DFT results

Compound, Symmetry, Case, Method, Remark, Result, observed
Ge3C, "P-4m2, #115", -, AM05, -, density of states within about 0.2 eV of the Fermi level 0.110 states/eV per atom, -
lutetium oxychloride, "Pmmn, #59", -, G₀W₀@r2SCAN (with r2SCAN's spin-orbit coupling added), -, calculated least direct gap by G0W0 with spin-orbit coupling 7.53 eV; calculated excess of the least direct gap over the band gap by G0W0 with spin-orbit coupling 0.38 eV, -
CsNaO, "Pnma, #62", -, r2SCAN+rVV10, -, shear modulus 9.9 GPa; Young's modulus 23.5 GPa, -
2H-tungsten ditelluride, "P6_3/mmc, #194", "sheet, thickness 1 layer", LDA, -, cleavage energy 0.4 J/m², -
LiB2N2I, Imm2, -, HSE06, -, calculated least direct gap 5.41 eV, -
LuNiGa5, "P4/mmm, #123", -, r²SCAN, -, width of the hyperbolic range of photon energy 0.00 eV; chroma C* 2; lightness L* 82; redness a* -1; yellowness b* -1; least plasma energy over polarisations 4.48 eV, -
K4I3Cl, "Pm-3m, #221", -, PET-OMAD-S (machine-learned potential), -, elastic Debye temperature 143.1 K, -
cubic zinc selenide, -, -1% (111) biaxial strain, PET-OMat-S (machine-learned potential), -, "energy relative to the unstrained cell 1.760 meV/atom; mean in-plane stress, positive in tension -1.214 GPa", -
InAlO3, Pm-3m, on the lattice of LaAlO3, MACE-MPA-0 (machine-learned potential), -, lowest optical phonon at the zone centre (negative if imaginary) -168.3 cm⁻¹, -
SrMnSb2, "Pnma, #62", -, r²SCAN, -, largest atomic moment 4.16 μB; magnetisation 0.00 T; size of the spin polarisation at Fermi level 0.0 %; lead of parallel spins over the best other order -327 meV per magnetic atom, "ordered moment 4 μB (orthorhombic Pnma, single crystal, for Mn, 80 K, single-crystal neutron diffraction)"
LaYCoAlO6, P-1, no spin, r2SCAN+U, -, calculated band gap 2.7 eV, -
germanium triphosphide, "R-3m, #166", -, PET-MAD-S 1.6 (machine-learned potential), -, formation energy 0.0 eV per atom, -
"NV⁻ in diamond with back Si at (+0.1, +0.1, 0)% strain, 0.5% ¹³C and 10% ²⁹Si", -, -, "PBE (216 sites) and PyCCE", -, contact coupling a of ¹³C at C1 129 MHz; nuclear memories per centre 0.268; Ramsey time T2* 3.81 µs; Hahn-echo time T2 1.93 ms, -
rhombohedral perovskite potassium niobate, -, -, HSE06@PBE, -, calculated smallest direct gap 4.817 eV, -
Ba2Rh3PdH, R3m, -, anisotropic Eliashberg theory in PBEsol, -, superconducting temperature by anisotropic Eliashberg theory 0.3 K, -
ScAlN2, "P3m1, #156", -, PBEsol, doubtful, electron effective mass 0.81 electron masses, -